First-principles data

Crystal  Symmetry  System  Theory  V/N [A^3/atom]  experiment
2H-SiC  P63mc  -  GFN1-xTB (tight binding)  11.3  volume 10.34 Å³/atom (diffraction)
CaIn4Pb4  I4/mmm, tetragonal  -  r2SCAN  29.0  -
α-calcium  -  -  PBEsol  40.6  volume 43.63 Å³/atom (299 K, diffraction)
L21 Fe2TiSi  -  -  PBEsol  11.1  -
TiTaAl2  P4/mmm, tetragonal  -  PBE  16.5  -
YNi4B  P6/mmm, hexagonal  -  PBE  12.5  -
MgHg2Cd2Te5  I-4m2, tetragonal  -  r2SCAN  35.0  -
LiZnN  F-43m  at 10 GPa  r2SCAN  9.0  LiZnN (F-43m) at ambient pressure: volume 9.67 Å³/atom (diffraction)
Pd6CuPb  P4/mmm, tetragonal  -  r2SCAN  15.5  -
lithium orthotantalate  I-42m, tetragonal  -  HSE06  11.4  Li3TaO4 (C2/c): volume 9.43 Å³/atom (293 K, diffraction)
bcc hafnium  -  -  PBE  22.3  Hf (P63/mmc): volume 22.38 Å³/atom (diffraction)
ScNi2Ge  Cmcm, orthorhombic  -  r2SCAN  14.1  -